First-principles data

formula, space group, case, experimental value, theory, remark, volume [Å³/atom]
WZnAl₂, Fmmm, -, -, HSE12s, -, 14.6
Pu₂InGe, P4/mmm, -, -, DFT-HSE06, not the ground state; doubtful: it relaxed to a cell whose proportions differ from the given one's by over 8%, 25.0
černýite (Cu₂CdSnS₄), -, -, -, PET-MAD-S 1.6 (machine-learned potential), -, 21.2
KRb₃Sr₄Bi₂As₂, Imm2, -, -, PET-OMat-S (machine-learned potential), -, 44.6
WO₃, P-42₁m, biaxially strained by -1.5% in the (100) plane, unstrained WO3 (P21/c): volume 13.24 Å³/atom (diffraction), DFT-HSE06, -, 13.8
ScRhF6, R-3, -, -, DFT-r2SCAN, -, 13.2
TiV2CN2, Cm, -, -, DFT-r2SCAN, -, 9.1
HfAuCu, P4/nmm, -, -, DFT-HSE06, -, 16.9